Reported measurements

compound	unit cell volume (measured) [Å³]
Lu (hcp, P63/mmc, 2 atoms per cell)	59.63
CaTi4Cu3O12 (Im-3, Z = 2, diffraction)	405.8
In2AsPt8 (P4/mmm, 11 atoms per cell, powder diffraction)	176.7
PuS (NaCl type, Fm-3m, 8 atoms per cell)	169.8
MnAuSn (F-43m, 12 atoms per cell, powder X-ray diffraction)	254
Mg2Mo3O8 (P63mc, 26 atoms per cell, 293 K, diffraction)	284.1
MnS (wurtzite, P63mc, 4 atoms per cell)	88.21
C4H11BNBrF4 (P21/m, Z = 2, 115 K, diffraction)	420
UMn2Si2 (I4/mmm, 10 atoms per cell, diffraction)	157.5
KNpCuS3 (Cmcm, 24 atoms per cell, single crystal, 296 K, single-crystal X-ray diffraction)	562
RbPb2Br5 (tetragonal (NH4)Pb2Br5 type, I4/mcm, 32 atoms per cell, 300 K, synchrotron X-ray powder diffraction)	1041
NaErS2 (R-3m, hexagonal axes, Z = 3, 293 K, diffraction)	265.3
Pr2InGe2 (P4/mbm, Z = 2, diffraction)	246.6
Gd3Ni6Ga2 (Ce3Ni6Si2 type, Im-3m, Z = 4)	710
KSbF4 (Pmmn, 48 atoms per cell, diffraction)	857.3
C7H5N3O6 (P-1, Z = 2, 293 K, diffraction)	461.4
VSb2O5 (C2/c, Z = 4, diffraction)	472.2
PuF3 (LaF3 type (tysonite), P63/mmc, 8 atoms per cell)	105.3
LiUPH8O10 (P4/n, Z = 2, diffraction)	442.1
Ba3Nb2ZnO9 (P-3m1, 15 atoms per cell, polycrystal, powder X-ray diffraction)	205.5
SiO2 (Ibam, Z = 4, diffraction)	203.6
GdMnO3 (Pnma, Z = 4, diffraction)	231.8
Ba2ScO3FeAs (tetragonal Sr2GaO3CuS type, P4/nmm, 16 atoms per cell, 297 K, X-ray powder diffraction)	286.1
CsAg5Se3 (P42/mnm, Z = 4, diffraction)	874.6
Tl2Hg3Se4 (C2/c, Z = 4, 293 K, diffraction)	981.4
C8H9NO6 (Pc, Z = 2, 298 K, diffraction)	487
K2BaCuN6O12 (Fmmm, Z = 4, diffraction)	1286
UIr2Si2 (CaBe2Ge2 type, P4/nmm, Z = 2)	164.1
C (2H graphite, P63/mmc, 4 atoms per cell, X-ray powder diffraction)	35.53
YOs2 (hexagonal Laves C14, MgZn2-type, P63/mmc, Z = 4, 300 K, powder XRD)	214.4
ZrIn3 (I4/mmm, 8 atoms per cell)	175.8
SiC (R3m, hexagonal axes, Z = 147, diffraction)	3038